Calculated properties

CsSbSe2 (P21/c) by BLYP → volume per atom 44.3 Å^3/atom; vs lab value: volume = 35.65 Å³/atom (diffraction)